What is the first ionization energy of lithium? It is 520 kJ/mol. What is the first ionization energy of fluorine? It is 1681 kJ/mol. Selenium's first ionization energy is 941 kJ/mol. What is the first ionization energy of hydrogen? It is 1312 kJ/mol. The first ionization energy of cesium is 376 kJ/mol. The first ionization energy of iron is 762 kJ/mol.